First-principles data

[r2SCAN+rVV10] ordered PbTe₀.₅Se₀.₅ (No. 166): density = 8.20 g/cc, decomposition energy ΔE_d (compound minus competing phases) = 8 meV atom⁻¹, cohesive energy per atom = 3.42 eV atom⁻¹
[r2SCAN with HSE06 band edges] Rh₂Sn in contact with 3C-SiC(110) (remark: this method failed its lab check): Φ_Bn = 0.79 eV, Φ_Bp = 1.43 eV
[PET-MAD-S 1.6 (machine-learned potential)] CaZnGeSe4 (I-4): frequency of the lowest Γ-point optical mode (negative values denote imaginary frequencies) = 58.33 cm-1
[rSCAN] SnGe5Pb2 (Pmm2), -2.25% uniaxial strain along [001]: average volume per atom = 28.7 Å3/atom
[r²SCAN] Rh₅Ta₄ (No. 139), (100) facet, 12.6 Å film: vacuum work function = 4.28 eV
[r2SCAN+DMFT at 600 K with a fixed double counting, paramagnetic] Co₃Pt₅ (No. 65): calculated paramagnetic-phase band gap from dynamical mean-field theory = 0.0 eV, maximum DMFT instantaneous local moment √⟨m_z²⟩ = 1.80 Bohr magnetons
[TASK] BaLiBi (P63/mmc): hole effective mass (harmonic mean over directions) = 0.248 mₑ
[r²SCAN] N₃SiTi₄ (No. 194): 3d-projected electron count per Ti site in the occupied bands = 2.6, centroid of the occupied Ti 3d PDOS (E_F = 0) = -3.62 eV, 3p-projected electron count per Si site in the occupied bands = 2.9, centroid of the occupied Si 3p PDOS (E_F = 0) = -3.93 eV, 2p-projected electron count per N site in the occupied bands = 4.2, centroid of the occupied N 2p PDOS (E_F = 0) = -5.74 eV
[HSE] CuAu-ordered GaSb₀.₅As₀.₅ (No. 115), carbon substitutional on arsenic: (0/-) thermodynamic transition level above the valence band edge = 0.02 eV, (0/-) thermodynamic transition level below the conduction band edge = 0.64 eV
[r2SCAN with spin–orbit coupling] Ti4SnO10 (P-1), holes: S at carrier concentration 1e+18 cm⁻³ and T = 900 K = 714 μV/K, S at carrier concentration 1e+19 cm⁻³ and T = 900 K = 516 μV/K, S at carrier concentration 1e+20 cm⁻³ and T = 900 K = 319 μV/K, S at carrier concentration 1e+21 cm⁻³ and T = 900 K = 138 μV/K
[r²SCAN] Nb₃V (No. 225): logarithmic derivative of the magnetic moment with respect to volume = 2.77, bulk modulus B = 155 GPa
[r2SCAN+rVV10] Tl5AtBr8 (I-4): average volume per atom = 33.9 Å3/atom
[r²SCAN] ScSe₂ (No. 12), at 300 K: 50% quantile of the κ_L-weighted phonon frequency distribution = 53 cm-1, 90% quantile of the κ_L-weighted phonon frequency distribution = 123 cm-1
[r²SCAN] La₃O₂₄Y₁₃ (No. 5) (remark: signs depend on the cell's orientation): ionic contribution to the Pockels coefficient r32 = -0.40 pm/V, ionic contribution to the Pockels coefficient r61 = 0.23 pm/V, ionic contribution to the Pockels coefficient r12 = 0.22 pm/V, ionic contribution to the Pockels coefficient r43 = -0.15 pm/V, ionic contribution to the Pockels coefficient r22 = -0.13 pm/V, ionic contribution to the Pockels coefficient r41 = 0.01 pm/V
[r2SCAN+rVV10] AuORb₄ (No. 63): unscreened Drude plasma energy = 1.60 eV, smallest principal value of unscreened ħω_p = 0.86 eV, lowest plasmon excitation energy = 6.15 eV, opaque-surface solar absorptance α_sol = 78 %, daylight transmittance of a 10 nm film = 90 %, spectral width of the indefinite-permittivity range = 0.00 eV
[rVV10] PSe₄Y (No. 2): frequency of the lowest Γ-point optical mode (negative values denote imaginary frequencies) = 50.50 cm-1
[r²SCAN] Ge₄La₂NiPd (No. 38): mean La Bader volume = 22.1 Å³, mean Ni Bader volume = 14.7 Å³, mean Pd Bader volume = 20.0 Å³, mean Ge Bader volume = 20.8 Å³
[r2SCAN+rVV10] Pu₂Se₄Sr (No. 63): calculated energy band gap = 0.63 eV
[r²SCAN] In₂ScY₂ (No. 127): real dielectric function ε_1(633 nm) = -2.6, ε_2 at 633 nm = 8.8
[r²SCAN] Co₃GaTb₃ (No. 63): plasma energy = 2.69 eV, rms Fermi velocity ⟨v_F²⟩^(1/2) = 3.13 ×10⁵ m/s, resistivity–mean free path product (ρλ) = 23.4 ×10⁻¹⁶ Ω m², lowest plasma frequency ω_p = 2.01 eV, maximum Drude plasma frequency = 3.33 eV, product of bulk resistivity and mean free path (ρ_0λ) along the optimal axis = 15.7 ×10⁻¹⁶ Ω m²
[r²SCAN] MnO₈Ta₂Zn₂ (No. 15): average volume per atom = 11.5 Å3/atom [observed: volume = 11.48 Å³/atom (diffraction)]
[HSE] Al₂BIn₃P₆ (No. 156): calculated energy band gap = 0.59 eV
[r²SCAN] BaEuNaO₉Si₃ (No. 19): elastic modulus c44 = 33.6 GPa, elastic modulus c55 = 31.8 GPa, elastic modulus c66 = 44.3 GPa
[HSE06 with spin–orbit coupling] La₃O₁₄YZr₄ (No. 166), conduction-band electrons: S at carrier concentration 1e+18 cm⁻³ and T = 600 K = -558 μV/K, S at carrier concentration 1e+19 cm⁻³ and T = 600 K = -361 μV/K, S at carrier concentration 1e+20 cm⁻³ and T = 600 K = -177 μV/K, S at carrier concentration 1e+21 cm⁻³ and T = 600 K = -43 μV/K